Calculated properties

alpha-Cr, biaxially strained by +0.5% in the (001) plane
functional: r²SCAN
V/N: 11.3 Å3/atom
experimental value: unstrained Cr (Im-3m): volume = 11.99 Å³/atom (diffraction)

Cs₂MgGeCl₆ (Fm3̄m, No. 225)
functional: PET-MAD-S 1.6 (machine-learned potential)
V/N: 28.0 Å3/atom